(001)-oriented orthorhombic Ca₃CsO surface in Amm2, No. 38 | DFT (r2SCAN) | γ_surf 0.08 J/m²
orthorhombic Ni₄Os in Immm, No. 71 | vdW-DF2 | ΔEf 0.06 eV atom⁻¹
cubic Cu₃S₄Zr in P4̄3m, No. 215, (001)-plane biaxial strain: -1.5%, cell clamped out of plane | rev-vdW-DF2 | density of states within about 0.2 eV of the Fermi energy 0.996 states/eV per atom
cubic BaKP in F4̄3m, No. 216 | DFT (PBEsol) | lowest zone-centre optic mode frequency (negative when imaginary) 115.8 cm-1 | double refraction (ne − no) 0.000
orthorhombic magnesium orthostannate in Cmc2₁, No. 36 | DFT-LDA | calculated lowest direct band-gap energy E_dir 2.744 eV
trigonal Ga₂SrTbZn₂ in P3̄m1, No. 164 | PET-OMat-S (machine-learned potential) | lowest zone-centre optic mode frequency (negative when imaginary) 72.19 cm-1
Y3GaSe2 in Immm | DFT (PBEsol) (remark: doubtful: it relaxed to a cell whose proportions differ from the given one's by over 8%) | volume 23.5 Å³ per atom
ErAu2 in I4/mmm | r2SCAN+rVV10 | volume 19.9 Å³ per atom; vs lab value: volume 19.94 Å³/atom (diffraction)
rhombohedral FeMn₃Si₄ in R3, No. 146 | r2SCAN+DMFT at 600 K with a fixed double counting | relative DMFT spectral weight of the magnetic ions at the poorer gap edge (taken as 0 for no gap or a gap set by a wide band) 0.00 %
rhombohedral AgCa₂N in R3m, No. 160 | DFT (r2SCAN) | reflectivity at 450 nm 41 % | reflectivity at 550 nm 41 % | reflectivity at 633 nm 45 % | reflectivity at 650 nm 46 %
monoclinic Cr₂MgMn₄O₁₂ in C2, No. 5 | r2SCAN+U+rVV10 shifted to the HSE06 gap | direct optical absorption onset E_onset at 1 μm⁻¹ 2.91 eV | calculated onset energy in excess of the band gap Eg 0.16 eV | direct optical absorption onset E_onset at 10 μm⁻¹ 3.04 eV | coefficient of direct absorption for 589 nm light 0.00 per μm | theoretical maximum power conversion efficiency of a 0.5 μm thick solar cell from direct absorption 5.3 %
tetragonal Ge₂MnTiY in I4̄m2, No. 119 | DFT (r2SCAN) | yttrium electric field gradient (Vzz) -3.34 ×10²¹ V/m² | Y-site field-gradient asymmetry parameter 0.00 | titanium electric field gradient (Vzz) 0.78 ×10²¹ V/m² | Ti-site field-gradient asymmetry parameter 0.00 | absolute value of the nuclear quadrupole coupling constant of titanium 4.67 MHz | highest-frequency Ti NQR line 1.00 MHz
TlTaF6 in R-3m | PET-MAD-S 1.6 (machine-learned potential) (remark: without LO-TO splitting) | highest Γ-point phonon frequency 668 cm-1
(100)-oriented orthorhombic AsGaSe₅Sr₂ surface in Cmc2₁, No. 36, AsGaSe5Sr2-terminated, with AsGaSe5Sr2 beneath | r2SCAN+rVV10 | mean of the two principal surface stresses (tension positive) 0.0 N/m
orthorhombic AuSbTe₂ in Cmmm, No. 65, substitutional I on the Te site, 1/16 substitution | optB88-vdW (remark: doubtful: it includes the strain energy of another functional's geometry) | substitution energy E_sub -0.22 eV
Hg-1212 (Hg1212) | DFT (r2SCAN) | E_above_hull 0.0 meV atom⁻¹ | cohesive energy (E_coh) 4.51 eV atom⁻¹ | calculated density 6.41 g/cm3 | DFT+SOC formation energy -1.894 eV atom⁻¹
CdInSbTe in R3m, Cd on In's site, in the growth that favours it most | r2SCAN+rVV10 with HSE06 band edges | formation energy at the VBM for charge state 0 0.71 eV | formation energy at the VBM for charge state -1 0.75 eV
alpha-La₂O₉W₂, La interstitial | r2SCAN with HSE06 band edges | ε(3+/2+) − Ev 3.47 eV | Ec − ε(3+/2+) 1.01 eV
orthorhombic chromic anhydride in Pmc2₁, No. 26 | hybrid DFT (HSE06) | calculated smallest direct gap 3.14 eV | bandgap calculated with spin–orbit coupling (SOC) 2.96 eV; vs lab value: CrO3 (Ama2): optical gap 2.0 eV; CrO3 (phase not stated): optical gap 2.0 eV (crystalline phase)
orthorhombic Al₅GaHf₂ in C222, No. 21 | DFT-LDA (remark: doubtful: it includes the strain energy of another functional's geometry) | ΔEf -0.41 eV atom⁻¹
rhombohedral La₃Te₄ in R3̄m, No. 166 | hybrid DFT (HSE06) | density of states within about 0.2 eV of the Fermi energy 0.294 states/eV per atom
Pm-3m ScPt3(110) on I4/mcm V5Si3(110) | r2SCAN+rVV10 | work of interfacial separation 4.81 J/m² | closest atomic contact across the interface 2.30 Å | work function of ScPt₃ minus that of V₅Si₃ 0.63 eV
triclinic As₃Ga₇O₁₈ in P1̄, No. 2 | DFT (r2SCAN) | calculated electronic band gap 2.29 eV
triclinic double perovskite strontium magnesium molybdenum oxide | DFT (r2SCAN) | median optical excitation energy 7.923 eV